First-principles data

We ran PET-MAD-S 1.6 (machine-learned potential) on Lu$_3$TlC in Pm$\bar{3}$m, cubic (remark: without LO-TO splitting) and found that its maximum zone-center phonon frequency (no LO-TO splitting) is 426 cm-1.
We ran PBE0+SOC on HgPbS2 in P-4m2 (at 0.5 GPa) (remark: without LO-TO splitting) and found that its maximum zone-center phonon frequency (no LO-TO splitting) is 262 cm-1.
We ran DFT-r2SCAN on Ga$_2$TaAsO$_8$ in Cmmm, orthorhombic (remark: without LO-TO splitting) and found that its maximum zone-center phonon frequency (no LO-TO splitting) is 877 cm-1.
We ran DFT-r2SCAN on Au4PdSn3 in Pmm2 (remark: without LO-TO splitting) and found that its maximum zone-center phonon frequency (no LO-TO splitting) is 171 cm-1.
We ran DFT-r2SCAN on Ag$_2$HgGeS$_4$ in Pc, monoclinic (remark: without LO-TO splitting) and found that its maximum zone-center phonon frequency (no LO-TO splitting) is 379 cm-1.
When unstrained Si (Fd-3m) is measured, the highest zone-centre phonon is 521 cm⁻¹ (at room temperature, by Raman spectroscopy). When Si-III ((001) in-plane biaxial strain of -2%) is calculated with DFT-r2SCAN (remark: without LO-TO splitting), the maximum zone-center phonon frequency (no LO-TO splitting) is 482 cm-1.
When CdTe (F-43m) is measured, the highest zone-centre phonon is 141 cm⁻¹ (Raman scattering). We ran PET-OMAD, harmonic, on a structure that the potential relaxed and DFT didn't on zinc-blende CdTe in F$\bar{4}$3m, cubic (remark: without LO-TO splitting) and found that its maximum zone-center phonon frequency (no LO-TO splitting) is 143 cm-1.
When PbHg4Se5 in I-4m2 is calculated with PET-OMat-S (machine-learned potential) (remark: without LO-TO splitting), the maximum zone-center phonon frequency (no LO-TO splitting) is 153 cm-1.